We ran r2SCAN on ZnNi3Mn2 (space group P4/mmm, tetragonal) and found that its electrons per atom (filled shells, Mn 3d) is 5.7, its band centre from the Fermi level (filled shells, Mn 3d) is -2.96 eV, its electrons per atom (filled shells, Ni 3d) is 8.9, its band centre from the Fermi level (filled shells, Ni 3d) is -2.57 eV, its electrons per atom (filled shells, Zn 3d) is 10 and its band centre from the Fermi level (filled shells, Zn 3d) is -7.55 eV.
We ran r2SCAN+U on Ni2Tl2TeO6 (space group C2/m, monoclinic) and found that its electron density of states mass is 1.0 m_e, its effective density of conduction states at 300 K is 2.6e+19 per cm³, its distance to the next conduction band of its spin is 0.85 eV, its hole mass is 0.93 m_e, its hole density of states mass is 1.5 m_e and its effective density of valence states at 300 K is 4.7e+19 per cm³.
When Ru substituting for Ta in MgTa2O6 (space group P42/mnm) (1 in 8) is calculated with HSE06, the calculated widest gap near the Fermi level is 2.514 eV, the calculated gap between filled and empty levels is 2.514 eV, the net spin moment of the cell is 3 μB and the largest spin moment on one atom is 1.861 μB. As measured, MgTa2O6 (P42/mnm) has an optical gap of 4.28 eV (at an unstated temperature, from the absorption edge in transmission, on a single crystal).
We ran r2SCAN on PtMgLaGe2 (001) (space group I-4m2, tetragonal) (top layer half a plane of La, then Ge) and found that its outer atoms move out from slab middle (La) is -0.38 Å.